crystal, space group, case, experiment, method, remark, result
niobium diboride, R-3m, keeping the MoB2 lattice, -, hybrid DFT (HSE06), -, density of states within about 0.2 eV of the Fermi energy 0.088 states/eV per atom
NbCo4Ti5, P4/mmm, -, -, DFT-PBEsol, -, density of states within about 0.2 eV of the Fermi energy 1.042 states/eV per atom; spin polarisation in the vicinity of the Fermi level 4.85 %; largest atomic spin magnetic moment 0.754 μB
In3GeBi, P2_1/m, keeping the In3SnBi lattice, -, DFT-PBEsol, doubtful, density of states within about 0.2 eV of the Fermi energy 0.323 states/eV per atom
ordered ScSe0.2S0.8, R-3m, -, -, optB88-vdW, -, density of states within about 0.2 eV of the Fermi energy 0.593 states/eV per atom
La4Te3, R-3m, -, -, DFT (LDA), -, density of states within about 0.2 eV of the Fermi energy 1.111 states/eV per atom
Ag4Cu2Ga, I4/mmm, -, -, hybrid DFT (HSE06), -, density of states within about 0.2 eV of the Fermi energy 0.222 states/eV per atom
ThCr2Si2-type SrCo2Si2, -, "(100) slab, thickness t = 5.8 Å", -, DFT-PBEsol, -, density of states within about 0.2 eV of the Fermi energy 0.609 states/eV per atom
Ca2HgNBi, P4/mmm, -, -, DFT-PBEsol, -, density of states within about 0.2 eV of the Fermi energy 0.300 states/eV per atom; G_Hill 33.88 GPa; E_Hill 86.40 GPa; C11 116.2 GPa; C12 28.24 GPa; C13 47.08 GPa
TiNbSi, P-62m, "(10-10) slab, thickness t = 5.9 Å", -, hybrid DFT (HSE06), -, density of states within about 0.2 eV of the Fermi energy 0.833 states/eV per atom
Sn5Si, P-62m, -, -, hybrid DFT (HSE06), doubtful, density of states within about 0.2 eV of the Fermi energy 0.388 states/eV per atom
PrMnSi, P4/nmm, -, "PrMnSi (Pmmn): ordered moment = 2.86 μB (for Mn, 2 K, neutron powder diffraction)", DFT-PBEsol, -, density of states within about 0.2 eV of the Fermi energy 2.343 states/eV per atom; spin polarisation in the vicinity of the Fermi level 51.61 %; largest atomic spin magnetic moment 1.915 μB
2H-niobium disulfide, P6_3/mmc, -1% strain applied along the [11-20] axis, -, rev-vdW-DF2, -, "density of states within about 0.2 eV of the Fermi energy 0.889 states/eV per atom; strain energy 1.028 meV per atom; σ (uniaxial, tension positive) -1.660 GPa"
SrPdTl, P-62m, -, -, AM05, doubtful, density of states within about 0.2 eV of the Fermi energy 0.428 states/eV per atom
CaYPt2, Amm2, -, -, SCAN+rVV10, -, density of states within about 0.2 eV of the Fermi energy 0.409 states/eV per atom; average band velocity magnitude at E_F 5.434 10⁵ m/s
Ti2NiSi, P4/mmm, -, -, DFT (r2SCAN), -, density of states within about 0.2 eV of the Fermi energy 1.052 states/eV per atom; average band velocity magnitude at E_F 2.810 10⁵ m/s
InGa2BAs4, R3m, -, -, DFT (r2SCAN), -, density of states within about 0.2 eV of the Fermi energy 0.031 states/eV per atom
hcp gold, -, -, -, OFR2, -, density of states within about 0.2 eV of the Fermi energy 0.292 states/eV per atom; average band velocity magnitude at E_F 13.22 10⁵ m/s
ZrZnGa2, P4/mmm, -, -, DFT-PBEsol, -, density of states within about 0.2 eV of the Fermi energy 0.258 states/eV per atom; average band velocity magnitude at E_F 8.495 10⁵ m/s; G_Hill 72.15 GPa; E_Hill 178.7 GPa; C11 201.9 GPa; C12 67.16 GPa
Nb6MoRh, Cmmm, -, -, DFT-PBEsol, -, density of states within about 0.2 eV of the Fermi energy 0.607 states/eV per atom; G_Hill 79.31 GPa; E_Hill 211.4 GPa; polycrystalline Poisson's ratio ν (Hill average) 0.333; longitudinal wave velocity of the polycrystalline aggregate 5.790 km/s; v_t (polycrystal) 2.897 km/s
BaHfAs2, R-3m, -, -, rev-vdW-DF2, -, density of states within about 0.2 eV of the Fermi energy 0.162 states/eV per atom; average band velocity magnitude at E_F 5.721 10⁵ m/s; G_Hill 40.61 GPa; E_Hill 101.3 GPa; C11 113.9 GPa; C12 31.81 GPa
Cu3AsSe4, P-43m, "-3% [001] uniaxial strain, lateral dimensions fixed", -, hybrid DFT (HSE06), -, density of states within about 0.2 eV of the Fermi energy 0.151 states/eV per atom
ScPtAg2, P4/mmm, -, -, AM05, -, density of states within about 0.2 eV of the Fermi energy 0.656 states/eV per atom; average band velocity magnitude at E_F 4.478 10⁵ m/s
VPt3, Pm-3m, "+3% [001] uniaxial strain, lateral dimensions fixed", "unstrained VPt3 (phase not stated): ordered moment = 1 μB (for V, 1.7 K, atomically ordered)", r2SCAN+rVV10, -, "density of states within about 0.2 eV of the Fermi energy 0.956 states/eV per atom; average band velocity magnitude at E_F 2.854 10⁵ m/s; spin polarisation in the vicinity of the Fermi level 60.69 %; largest atomic spin magnetic moment 1.707 μB; strain energy 14.66 meV per atom; σ (uniaxial, tension positive) 10.35 GPa"
Si4C3Ge, P-43m, under biaxial strain of -1.5% in the (001) plane, -, MS-PBEl, "doubtful: the k-mesh, or the interpolation on it, may be too coarse", density of states within about 0.2 eV of the Fermi energy 0.132 states/eV per atom
RhNi2Mg3, P4/mmm, -, -, MS-B86bl, -, density of states within about 0.2 eV of the Fermi energy 0.405 states/eV per atom
Ti3TaIn2, P4/mmm, under 10 GPa pressure, -, DFT (r2SCAN), -, density of states within about 0.2 eV of the Fermi energy 0.587 states/eV per atom
ScAg5As, P4/mmm, under biaxial strain of -1% in the (001) plane, -, DFT-PBEsol, -, density of states within about 0.2 eV of the Fermi energy 0.548 states/eV per atom; strain energy 0.863 meV per atom; direction-averaged in-plane stress σ_ip (positive for tension) -0.635 GPa
Ti3Pt, Pm-3n, under 3 GPa pressure, -, hybrid DFT (HSE06), -, density of states within about 0.2 eV of the Fermi energy 0.877 states/eV per atom
TaZrW2C3, R3m, -, -, DFT (r2SCAN), -, density of states within about 0.2 eV of the Fermi energy 0.401 states/eV per atom
InGeP, P6_3mc, under biaxial strain of -3% in the (11-20) plane, -, hybrid DFT (HSE06), -, density of states within about 0.2 eV of the Fermi energy 0.296 states/eV per atom
Cr2Al3, P4_132, "(001) slab, thickness t = 12.9 Å", -, r2SCAN+rVV10, doubtful, density of states within about 0.2 eV of the Fermi energy 0.437 states/eV per atom; spin polarisation in the vicinity of the Fermi level 9.16 %; largest atomic spin magnetic moment 3.975 μB
CaPtSi2, P6_3/mmc, -, -, DFT (r2SCAN), -, density of states within about 0.2 eV of the Fermi energy 0.354 states/eV per atom